According to r²SCAN, a HfGa2/6H-SiC(000-1) stack has an interface energy of 1.87 J/m².
At the HSE12s level, Mo2CrNbN4 (space group P-3m1) shows an elastic constant C33 of 812.0 GPa, an elastic constant C44 of 234.9 GPa, a Poisson's ratio (Hill average) of 0.216, a longitudinal speed of sound in a polycrystal of 8.946 km/s, a transverse speed of sound in a polycrystal of 5.386 km/s and an elastic Debye temperature of 833.6 K.
According to r2SCAN+rVV10, Pt3GaO8 (space group R-3m) has an exfoliation energy of 26.2 meV/Å², an exfoliation energy of 72 meV/atom, an exfoliation energy from a better stacking of 27.6 meV/Å² and a layer states at Fermi level of 0.47 per eV per atom.
According to r2SCAN+U, Mn4O7 (space group P-1) has a bulk modulus of 177 GPa.
According to r²SCAN, Be2Si2As3P (space group C2) (remark: signs depend on the cell's orientation) has a Pockels coefficient (r41) of 0.63 pm/V, a Pockels coefficient (r61) of -0.61 pm/V, a Pockels coefficient (r12) of -0.59 pm/V, a Pockels coefficient (r63) of 0.58 pm/V, a Pockels coefficient (r52) of 0.57 pm/V and a Pockels coefficient (r43) of 0.52 pm/V.
At the r²SCAN level, B2 ZrCo (space group Pm-3m) shows a volume of 16.5 Å³/atom. In experiments on ZrCo (Pm-3m), the volume is 16.09 Å³/atom (diffraction).
According to HSE, BaSi2O5 (space group C2/c) has an electronic permittivity of 2.55, a refractive index of 1.60, a birefringence of 0.025, a reflectance below the gap of 0.053 and an electronic polarisability of 9.93 Å³ per formula unit. In experiments on BaSi2O5 (sanbornite (β, orthorhombic), Pnma), the refractive index is 1.617 (at 589 nm, single value for biaxial crystal).
According to r2SCAN+U, SrNi(CO3)2 (space group R-3) has a magnetic moment of 0.00 μB/atom.